Simulation summary

tetragonal HgCd$_3$Te$_4$ (mercury cadmium telluride) in I-42m, He interstitial defect (He$_{\mathrm{i}}$)
functional: r2SCAN+rVV10
binding energy (BE) of one additional He atom: -0.28 eV
relaxation volume of one He interstitial: 3.2 Å³
Δμ$_{tot}$ of the cell upon incorporation of a single He atom: 0.00 Bohr magnetons

NpOs2 in Fd-3m
functional: r2SCAN
ε$_1$ at 633 nm: -7.4
absorptive part ε$_2$ of the complex permittivity for 633 nm light: 34

tetragonal AgIn$_5$Se$_8$ (silver indium selenide) in P-42m, vacancy on the Ag sublattice (VAg)
functional: r2SCAN+rVV10 with HSE06 band edges
remark: further charges may be stable
(0/-) CTL above the VBM: 0.51 eV
(0/-) CTL below the CBM: 0.67 eV

tetragonal intermetallic Hf$_2$TaNi$_9$ in P4/mmm
functional: r2SCAN
wavelength at the reflectance minimum: 490 nm
reflectance at the dip: 59 %

C8H8INO4S in P-1
functional: r2SCAN+rVV10
average volume per atom: 11.1 Å^3/atom
experiment: volume = 11.80 Å³/atom (296 K, diffraction)

triclinic Ti$_4$Rb$_2$H$_3$F$_{21}$ in P-1
functional: HSE06
calculated E$_g$^dir: 6.91 eV
calculated energy gap including spin-orbit interaction: 6.90 eV

orthorhombic ScPdP (scandium palladium phosphide) in Pnma
functional: r2SCAN
L* value: 77
a* value: -2
CIELAB b*: 4
C* (CIELAB color): 4

Li3B7O12 in P-1
functional: r2SCAN
effective hole mass at 44 degrees from the direction perpendicular to the a–c plane: 3.4 m_e
effective hole mass along a direction 33° from the a axis: 11 m_e

alpha-aluminium trifluoride in R-3c, conduction electrons
functional: HSE06 + spin-orbit coupling
S (300 K, doping 1e+18 cm⁻³): -415 μV/K
S (300 K, doping 1e+19 cm⁻³): -223 μV/K
S (300 K, doping 1e+20 cm⁻³): -74 μV/K

trigonal Ag$_2$ScZr$_2$S$_6$ (silver scandium zirconium sulfide) in P-31m
functional: r2SCAN
ρλ figure of merit along the worst transport axis: 54.6 ×10⁻¹⁶ Ω m²

AuGeSb2 in I-42d
functional: r2SCAN+rVV10
absorptive part of the interband relative permittivity at 3 eV: 13
absorptive part of the interband relative permittivity at 5 eV: 7.0

Fr2KZnF6 in Fm-3m
functional: r2SCAN
ħω_p (intraband, unscreened): 0.81 eV
lowest plasmon energy: 0.53 eV
interband threshold energy E$_{ib}$: 0.94 eV
width of the transparency window above the plasmon: 0.40 eV
solar absorptance of an opaque sample: 91 %
visible light transmission (VLT) through a 10 nm film: 82 %

orthorhombic intermetallic CoIr in Pmmn
functional: r2SCAN + spin-orbit coupling
magneto-crystalline anisotropy energy density K$_{MCA}$: 7.32 MJ/m³
magnetocrystalline energy: 1.2 meV per magnetic atom
magnetocrystalline anisotropy field μ₀H_A: 18 T
magnetic hardness parameter √(K/(μ₀M_s²)): 2.97
theoretical maximum energy product: 207 kJ/m³
spin-only magnetisation: 1.02 T

hexagonal intermetallic IrPd in P-6m2
functional: SCAN+rVV10
average volume per atom: 14.1 Å^3/atom

orthorhombic aluminium thiophosphate in P222
functional: r2SCAN+rVV10
density: 2.04 g cm⁻³

monoclinic SbXe$_2$F$_9$ in Cc
functional: r2SCAN+rVV10
mean Sb Bader volume: 8.2 Å³
mean Xe Bader volume: 30.7 Å³
mean F Bader volume: 15.9 Å³

trigonal RbTmSnCl$_6$ (rubidium thulium tin chloride) in P312
functional: r2SCAN+rVV10
remark: 4f levels left out
hull distance: 46 meV atom⁻¹
density: 3.29 g cm⁻³
E$_{form}$ (SOC): -2.110 eV atom⁻¹

orthorhombic MnOs$_2$O$_6$ (manganese osmium oxide) in Pbcn
functional: r2SCAN+U
heat of formation: -1.42 eV atom⁻¹

LaZrCo in P4/nmm
functional: r2SCAN
wavelength at the reflectance minimum: 530 nm
reflectance at the dip: 51 %

tetragonal intermetallic VGaAl$_2$ in I4/mmm
functional: r2SCAN
ε$_1$ at 633 nm: 22
absorptive part ε$_2$ of the complex permittivity for 633 nm light: 26

monoclinic NiIrSe$_4$ (nickel iridium selenide) in P2/m
functional: r2SCAN+rVV10
remark: metallic, and in good metals electrons carry most of the heat
bulk-to-shear modulus ratio: 2.22
compressional wave velocity: 3.65 km s⁻¹
transverse acoustic velocity: 1.94 km s⁻¹
Debye velocity: 2.17 km s⁻¹
T$_{Debye}$: 242 K
amorphous limit of the lattice thermal conductivity: 0.59 W/mK

trigonal LiKGeF$_6$ in P312
functional: r2SCAN+rVV10
heat of formation: -3.01 eV atom⁻¹

monoclinic SnMgSi$_2$O$_6$ in C2/c
functional: r2SCAN shifted to the HSE06 gap
optical absorption edge at 1 μm⁻¹ (direct transitions only): 4.40 eV
calculated absorption onset relative to the band gap: 0.17 eV
optical absorption edge at 10 μm⁻¹ (direct transitions only): 4.54 eV
direct absorption coefficient at 589 nm: 0.00 per μm
photovoltaic efficiency limit of a 0.5 μm film from direct optical transitions: 0.0 %

K2SrMgSb2 in Pmc21
functional: r2SCAN+rVV10
absolute value of eQV_zz/h at the magnesium nucleus: 3.60 MHz
highest Mg NQR frequency: 0.999 MHz